DFT results

NiPS [Pca21]
functional: HSE06
theoretical band-gap energy: 0.00 eV

La2PtIn [Cmcm]
functional: r2SCAN
optical reflectivity R at 450 nm: 40 %
optical reflectivity R at 550 nm: 52 %
optical reflectivity R at 633 nm: 55 %
optical reflectivity R at 650 nm: 56 %

Ga2SbOCl7 [P21/m]
functional: r²SCAN+rVV10
C11: 17.9 GPa
C12: 6.5 GPa
C13: 7.9 GPa
C22: 17.3 GPa
C23: 6.7 GPa
C33: 23.9 GPa

PdAu₂ [Fmmm, orthorhombic]
functional: WC
density of states within about 0.4 eV of the Fermi energy: 0.480 states/eV per atom

C₁₆H₂₀Cl₂NiO₁₀ [P1̄, triclinic]
functional: r²SCAN+rVV10
volume per atom: 9.7 Å³/atom

CaTiSiO₅ [C2/c, monoclinic]
functional: r²SCAN+rVV10
volume per atom: 11.4 Å³/atom
measured: volume 11.45 Å³/atom (diffraction)

TiNb₂ [Cmmm, orthorhombic]
functional: HSE06
min. optical phonon freq. at Γ (imag. as negative): 92.54 cm^-1

NaCeS₂ [R3̄m, rhombohedral], at the lattice parameters of NaCeSe₂
functional: MACE-MPA-0 (machine-learned potential)
min. optical phonon freq. at Γ (imag. as negative): 79.34 cm^-1